First-principles data

formula	space group	system	method	remark	calculated band gap [eV]	experimental value
tetragonal Ge₂HfO₄	P4₂/mbc	-	N12	-	1.88	-
monoclinic Mg₂AgAu₃Cu₁₀	Cm	-	DFT-HSE06	-	0.00	-
rhombohedral K₄HgP₂	R-3m	biaxial ε∥ = +1%, (11-20) plane	GLLB-SC	-	2.97	-
monoclinic RbHIBr	Pm	-	DFT-HSE06	-	4.84	-
C14Cl8S2	P21/c	-	rVV10	-	2.07	-
orthorhombic ordered GaSb₀.₅As₀.₅	Ima2	-	M11	doubtful: a label or description may not fit the structure that was computed	4.34	GaSb0.5As0.5 (alloy, F-43m): band gap = 0.81 eV
trigonal LaAg₂InO₄	P-3m1	-	DFT-HSE06	-	1.78	-
orthorhombic Sc₃NiC₄	Immm	-	DFT-r2SCAN	-	0.00	band gap = 0 eV (a metal, no gap)
orthorhombic Y₂InGe	Amm2	-	DFT-HSE06	-	0.00	-
orthorhombic SrSeO₄	Cmce	-	DFT-HSE06	-	5.91	-
orthorhombic Cs₃ScBi₂	Ibam	-	DFT-HSE06	-	0.93	-
α-Mg₂C₃	-	biaxial ε∥ = +2%, (001) plane	DFT-HSE06	-	2.22	-
cubic NaCaTlGe	F-43m	using the NaCaTlSn cell parameters	DFT-r2SCAN	doubtful: the gap is so narrow that the bands may be crossed or inverted	0.07	-
cubic Hf₃NiAl₂N	Fd-3m	-	DFT-r2SCAN	-	0.00	-
In2C3N6	C2/m	on the lattice of Y2C3N6	DFT-r2SCAN	-	0.68	-
triclinic Si₂₀H₄₆N₂O₂Zn₂	P-1	-	DD-PBE0	-	5.45	-
monoclinic YWN₃	C2/c	-	DFT-HSE06	-	3.39	-
ZrAtBr2	Ama2	-	DFT-HSE06	-	0.65	-
trigonal PmH₂Br	P-3m1	-	r²SCAN+rVV10	4f levels left out	2.03	-
NbTi5C6	P-3m1	+3% uniaxial strain along [0001], other dimensions held	r²SCAN+SOC	-	0.00	-
Ti2NiAl3	Cmmm	-	DFT-r2SCAN	-	0.00	-
pyrite-type ZnSe₂	-	-	HSEsol	-	1.61	-
cubic Hg₇SnAs₄I₆	P2₁3	-	r²SCAN+rVV10	-	1.45	-
tetragonal BeGaBO₄	I-4	-	DFT-HSE06	-	6.42	-
orthorhombic PrMgRh	Pnma	-	DFT-r2SCAN	4f levels left out	0.00	-
monoclinic ordered Sn₀.₅Ge₀.₅Se₀.₅Te₀.₅	Pm	-	DFT (LDA)	-	0.34	-
tetragonal ZrGeTe	P4/nmm	-	DFT-PBEsol	-	0.00	band gap = 0 eV (tetragonal ZrSiS-type (PbFCl-type), metallic, no gap)
trigonal RbLiCeBr₆	P-31c	-	DFT-HSE06	-	2.69	-
orthorhombic CeSi₃N₅	P2₁2₁2₁	-	DFT-HSE06	-	4.28	-
monoclinic ZnHf₂O₅	Cc	-	DFT-HSE06	-	5.78	-
monoclinic Nb₂CoIrSn₂	Pm	-	DFT-HSE06	-	1.40	-
monoclinic Sr₂Cd₂As₃	C2/m	-	HLE16	-	0.66	-